Calculated properties

ScNiRhAu (space group #47) by r2SCAN -> bulk modulus 171 GPa
La3SnSi (space group #65) by r²SCAN+rVV10 -> bulk modulus 55 GPa
Ta5WCo4 (space group #123) by HSE06 (remark: doubtful: a missing or small moment may come from starting with too little spin, or none) -> bulk modulus 243 GPa
RbK4CuAs2 (space group #166) by PET-MAD-S 1.6 (machine-learned potential) -> bulk modulus 20 GPa
Hg5Te4S (space group #160) by r²SCAN+rVV10 -> bulk modulus 45 GPa
Ba2CuGeSi2 (space group Imm2) by r²SCAN+rVV10 -> bulk modulus 58 GPa
RhPd3 (space group #65) by HSE06 -> bulk modulus 204 GPa
La3Mn4Sn4 (space group Immm) by r2SCAN -> bulk modulus 66 GPa
NbVO4 (space group #14) by r²SCAN+U -> bulk modulus 218 GPa
CdGa4P4S (space group #160) by r2SCAN -> bulk modulus 81 GPa
Sn4S5 (space group #87) by PET-OMAD-S (machine-learned potential) -> bulk modulus 52 GPa
Mg3Cd2HgTe6 (space group #156) by PET-MAD-S 1.6 (machine-learned potential) -> bulk modulus 37 GPa
AgBi2Se3Cl (space group #11) by r²SCAN+rVV10 -> bulk modulus 50 GPa
CuRhF6 (space group #163) by MACE-MPA-0 (machine-learned potential) -> bulk modulus 35 GPa
HgCdTe2 (space group #160) by r²SCAN+rVV10 -> bulk modulus 43 GPa
CoSn (space group P6/mmm) by PBEsol -> bulk modulus 146 GPa
Hf6GaSn2 (space group P-62m) by r2SCAN -> bulk modulus 125 GPa
Mo3FePtN (space group #198) by r2SCAN -> bulk modulus 279 GPa
CaCu5-type YCu5 by r2SCAN -> bulk modulus 124 GPa
Ca2AgZnN (space group #11) by r2SCAN -> bulk modulus 52 GPa
BaPtAgSn2 (space group P4/nmm) by r2SCAN -> bulk modulus 73 GPa
NiIr2O6 (space group #136) by r²SCAN+U -> bulk modulus 238 GPa
chalcopyrite ZnSiP2 (space group I-42d) by revTPSS -> bulk modulus 89 GPa; vs measured: bulk modulus 97.5 GPa (powder)
SrZn4Si2 (space group Cmmm) by r2SCAN -> bulk modulus 73 GPa
In2Al3As3Sb2 (space group #44) by PBEsol -> bulk modulus 58 GPa
Mo5Cr (space group Cmmm) by r2SCAN -> bulk modulus 243 GPa
La6Bi3SbTe2 (space group C2/m) by r²SCAN+rVV10 -> bulk modulus 56 GPa
BaSr4O5 (space group #12) by r²SCAN+U -> bulk modulus 88 GPa
Sc2HfPd (space group #123) by r2SCAN -> bulk modulus 93 GPa
TaNi2B4 (space group #71) by r2SCAN -> bulk modulus 285 GPa
HfCo4Ge2 (space group #136) by r2SCAN -> bulk modulus 175 GPa
Ba3LaMg4 (space group #123) by r2SCAN -> bulk modulus 20 GPa